{"formula": "cubic Laves phase Zn2Zr", "xc": "DFT (PBEsol)", "V/N [Å^3/atom]": 16.1, "measured": "volume 16.86 Å³/atom (diffraction)"}
{"formula": "Mn2LuGe2", "sg": "I4/mmm, No. 139", "xc": "r2SCAN meta-GGA", "formation enthalpy [eV/atom]": -0.50}
{"formula": "kesterite copper zinc germanium selenide", "xc": "r2SCAN+rVV10", "V/N [Å^3/atom]": 21.5, "measured": "Cu2ZnGeSe4 (I-42m): volume 21.73 Å³/atom (diffraction)"}
{"formula": "IrCoMnSi", "sg": "F-43m, No. 216", "xc": "r2SCAN meta-GGA", "largest atomic magnetic moment [μB]": 3.42, "spontaneous magnetization [T]": 1.18, "unsigned degree of spin polarisation at EF [%]": 100, "min(E_non-FM) − EFM [meV per magnetic atom]": 206}
{"formula": "Li2MgGeSe4", "sg": "Pmn21", "xc": "HSE06 hybrid DFT", "calculated VBM–CBM gap [eV]": 2.85}
{"formula": "K2NaB3F12", "sg": "P21, No. 4", "xc": "r2SCAN+rVV10", "total magnetic moment per atom [Bohr magnetons per atom]": 0.00}
{"formula": "Nb5AuGaB", "sg": "Fmmm", "xc": "DFT (PBE)", "mass density [g/cm3]": 9.44, "formation energy ΔEcp relative to the most competing phases [meV per atom]": 70, "cohesive energy (E_coh) [eV/atom]": 6.16, "electronic DOS g(EF) [per eV per atom]": 0.67}
{"formula": "BaZn(CO3)F2", "sg": "P63/m", "xc": "r2SCAN meta-GGA", "V/N [Å^3/atom]": 12.5, "measured": "volume 12.56 Å³/atom (diffraction)"}
{"formula": "U2TlKO6", "sg": "Fm-3m, No. 225", "xc": "r2SCAN meta-GGA", "bulk modulus K [GPa]": 147}
{"formula": "germanium disulfide (GeS2)", "sg": "P42/nmc, No. 137", "case": "sheet, number of layers: 2", "xc": "r2SCAN+D3(BJ)", "cleavage energy [J/m^2]": 0.30}
{"formula": "Sc3SiC4", "sg": "Immm", "case": "no spin", "xc": "r2SCAN meta-GGA", "mass density [g/cm3]": 3.94, "cohesive energy (E_coh) [eV/atom]": 6.37, "electronic DOS g(EF) [per eV per atom]": 0.25}
{"formula": "rock-salt silver iodide", "case": "temperature: 300", "xc": "self-consistent phonons (a learned potential corrected by r2SCAN+rVV10, on DFT's structure as the potential relaxed it when warm)", "static frequency of the softest supercell mode at 300 K from SCPH with an r2SCAN-corrected MLIP [cm-1]": 19, "lowest cell-doubling ω_static (SCPH, 300 K, r2SCAN-corrected MLP) [cm-1]": 26, "static SCPH frequency of the lowest zone-center optical mode at 300 K using an r2SCAN-corrected MLIP [cm-1]": 59, "static frequency of the softest zone-centre optic mode, when that mode is polar, from SCPH at 300 K using an r²SCAN-corrected interatomic potential [cm-1]": 59, "degree of anharmonicity σ at 300 K from SCPH, as relaxed with a machine-learning potential corrected to r²SCAN+rVV10": 0.49, "SCPH lattice vibrational free energy at 300 K (r2SCAN-corrected machine-learned force field) [meV per atom]": -94.5}
{"formula": "Ba2TiNbO6", "sg": "Fm-3m", "xc": "MACE-MPA-0 (machine-learned potential)", "remark": "without LO-TO splitting", "highest-frequency Γ mode without LO–TO splitting [cm-1]": 608}
{"formula": "AlSc2N3", "sg": "I4/mmm, No. 139", "case": "uniaxial strain ε = +3% along [001]", "xc": "DFT (PBEsol)", "remark": "doubtful: the gap is so narrow that the bands may be inverted", "directional harmonic mean hole mass ⟨1/mh*⟩⁻¹ [m0]": 0.327}
{"formula": "Al3InP3As/Si2Ge5Sn (cation first, ε = −1.6% in Si2Ge5Sn)", "xc": "HSE06 with PBE spin-orbit shift and PBE potential alignment", "remark": "positive if it keeps its carrier in the second material", "valence band offset [eV]": 1.51}
{"formula": "Cu2LaSrO6", "sg": "Fm-3m, No. 225", "case": "wavelength: 633, thickness: 10", "xc": "r2SCAN meta-GGA", "variation of reflectance R with polarisation at 633 nm [points]": 0}
{"formula": "Si3GeSn2", "sg": "Imm2", "xc": "MACE-MPA-0 (machine-learned potential)", "Debye temperature from elastic constants [K]": 282.8}
{"formula": "Be2MgN2", "sg": "P-3m1, No. 164", "xc": "GW (G₀W₀@PBEsol)", "calculated VBM–CBM gap [eV]": 5.64}
{"formula": "TaSi3C4", "sg": "P3m1, No. 156", "xc": "PET-OMAD-S (machine-learned potential)", "formation enthalpy [eV/atom]": -0.08}
{"formula": "Re2W2TiC4", "sg": "R-3m, No. 166", "case": "nonmagnetic calculation", "xc": "r2SCAN meta-GGA", "modulus of rigidity [GPa]": 234, "Young's modulus [GPa]": 579}
{"formula": "rock-salt scandium monoselenide", "sg": "Fm-3m, No. 225", "xc": "DFT (PBEsol)", "remark": "without LO-TO splitting", "highest-frequency Γ mode without LO–TO splitting [cm-1]": 246}
{"formula": "Ir3ScB4", "sg": "P63/m, No. 176", "xc": "DFT (PBE)", "mass density [g/cm3]": 12.70, "formation energy ΔEcp relative to the most competing phases [meV per atom]": -69, "cohesive energy (E_coh) [eV/atom]": 6.97, "electronic DOS g(EF) [per eV per atom]": 0.12}
{"formula": "NaLa2TaO6", "sg": "P21/c", "xc": "r2SCAN meta-GGA", "bulk modulus K [GPa]": 109}
{"formula": "perovskite potassium nickel trifluoride", "sg": "Pm-3m, No. 221", "xc": "r2SCAN+U", "largest atomic magnetic moment [μB]": 1.74, "spontaneous magnetization [T]": 0.00, "min(E_non-FM) − EFM [meV per magnetic atom]": -72, "measured": "ordered moment 1.9 μB (perovskite, for Ni, neutron diffraction)"}